## ScSbS2 (C2/c)
hybrid DFT (HSE06) results
theoretical energy gap: 0.00 eV

## AlSr3Sb3 (Cmce)
r2SCAN+rVV10 results
single-axis rms displacement u_rms (Sr, 0 K): 0.047 Å
single-axis rms displacement u_rms (Al, 0 K): 0.054 Å
single-axis rms displacement u_rms (Sb, 0 K): 0.041 Å

## AgCuSr2 (P4/mmm)
PET-OMAD-S (machine-learned potential) results
softest optical mode frequency at q = 0 (negative if unstable): 69.52 cm^-1

## Mg6LaCa5 (Immm)
DFT (r2SCAN) results
CIE L*: 82
a* value: -3
CIELAB b*: 7
C* value in CIELAB color space: 8

## CuPd(110)/HfO2(001) (tetragonal zirconia structure) interface
r2SCAN+rVV10 results
metal–substrate distance: 1.97 Å

## BaYPd4 (F-43m)
PET-OMAD-S (machine-learned potential) results
longitudinal sound speed in the polycrystalline material: 3.876 km s⁻¹
transverse sound velocity vt of the polycrystalline aggregate: 1.717 km s⁻¹
Debye characteristic temperature from elastic data: 214.8 K

## MoVB2 (Pmc21)
SevenNet-0 (machine-learned potential) results
transverse sound velocity vt of the polycrystalline aggregate: 3.516 km s⁻¹
Debye characteristic temperature from elastic data: 550.3 K

## Ba2PoO4 (I4/mmm)
r2SCAN + spin-orbit coupling results
valence-band spin-splitting energy: 0.00 meV
valence-band linear Rashba/Dresselhaus spin-splitting coefficient: 0.00 eV Å
spin-orbit-induced spin splitting in the conduction band: 0.00 meV
spin-splitting coefficient α for conduction electrons: 0.00 eV Å

## CuO (P42/mmc), +1.5% biaxial strain in the (100) plane
DFT-PBEsol results
softest optical mode frequency at q = 0 (negative if unstable): 173.0 cm^-1

## Bi(SO3)F (P21/m), electrons
HSE06 + spin-orbit coupling results
thermoelectric power at 600 K and a carrier density of 1e+18 cm⁻³: -672 uV/K
thermoelectric power at 600 K and a carrier density of 1e+19 cm⁻³: -474 uV/K
thermoelectric power at 600 K and a carrier density of 1e+20 cm⁻³: -280 uV/K
thermoelectric power at 600 K and a carrier density of 1e+21 cm⁻³: -116 uV/K

## ZnPt3CaSr (R3m), at 10 GPa
hybrid DFT (HSE06) results
softest optical mode frequency at q = 0 (negative if unstable): 86.11 cm^-1

## IrBa3O6(001) (C2/m), outermost layer a half-occupied layer of Ba, subsurface O, from the bulk band edges
hybrid DFT (HSE06) results
valence band maximum below the vacuum level: 3.24 eV

## Sn2SiGe4C (Cm)
DFT-PBEsol results
average DOS within approximately ±0.4 eV of the Fermi level: 0.195 states/eV per atom
polycrystalline shear modulus in the Voigt-Reuss-Hill approximation: 36.57 GPa
E_Hill: 94.08 GPa
highest phonon frequency at q = 0 for the cell used in the calculation: 555.5 cm^-1
ΔE_mix vs. Cmm2 Sn2Si5C and Cmm2 Sn2Ge5C: -16.80 meV atom⁻¹
isotropic Poisson ratio (VRH): 0.286

## FeC6N6H4 (P21/c)
r2SCAN+rVV10 results
EFG tensor eigenvalue Vzz for Fe: -1.15 ×10²¹ V/m²
(Vxx − Vyy)/Vzz at the Fe site: 0.99

## AgLaOTe (P4/nmm), Ag vacancy defect (Vac(Ag)), in the growth that favours it most
r2SCAN with HSE06 band edges results
defect formation energy E^f for a mid-gap Fermi level: -0.57 eV

## Be (Im-3m)
DFT (r2SCAN) results
remark: metallic, and in good metals electrons carry most of the heat
B/G ratio: 1.53
speed of sound (longitudinal): 11.4 km s⁻¹
speed of sound (transverse waves): 6.76 km s⁻¹
vm: 7.49 km s⁻¹
ΘD: 1123 K
κ_min: 3.5 W/(m K)
experimental value: Be (P63/mmc): longitudinal speed of sound 12.89 km/s (isotropic), transverse speed of sound 8.88 km/s (polycrystal, 295 K), mean speed of sound 9.665 km/s (Debye average of CRC Handbook measured speeds); Be (phase not stated): Debye temperature 980 K (100 to 300 K, calorimetric, chosen to fit specific heat at 100-300 K)

## Bi2O2Te (I4/mmm), +1% uniaxial strain along [110], other dimensions held
DFT (r2SCAN) results
strain energy: 0.874 meV atom⁻¹
uniaxial normal stress (compression negative): 1.607 GPa

## PdCsHCl6 (P-1)
r2SCAN+rVV10 results
H–Cl nearest-neighbor distance: 1.56 Å
Pd–Cl nearest-neighbor distance: 2.33 Å
Cs–Cl nearest-neighbor distance: 3.51 Å

## ZrScN2 (R-3m)
DFT (r2SCAN) results
EFG tensor eigenvalue Vzz for Sc: 0.22 ×10²¹ V/m²
(Vxx − Vyy)/Vzz at the Sc site: 0.00
magnitude of e²qQ/h at the Sc site: 1.19 MHz
highest zero-field quadrupole resonance frequency of the Sc nuclei: 0.255 MHz
EFG tensor eigenvalue Vzz for Zr: -0.54 ×10²¹ V/m²
(Vxx − Vyy)/Vzz at the Zr site: 0.00

## Bi4Pb3Pd3 (I4/m)
r2SCAN+rVV10 results
ρ: 11.46 g/cc
decomposition energy (negative if stable): 14 meV atom⁻¹
cohesive energy: 3.47 eV per atom
N(EF): 0.43 per eV per atom

## NiCo3Fe (P21/m)
EAM (force field) results
atomic volume: 11.2 Å^3/atom

## Sn2NbHf3C2 (P3m1)
DFT (r2SCAN) results
worst-axis resistivity scaling figure of merit ρ0 × λ: 32.7 ×10⁻¹⁶ Ω m²

## In3Co28La18 (I4/mmm)
DFT (r2SCAN) results
formation energy per atom: -0.10 eV per atom

## VNbGaO6 (P42nm)
hybrid DFT (HSE06) results
maximum absolute site-projected moment within V spheres: 0.81 μ_B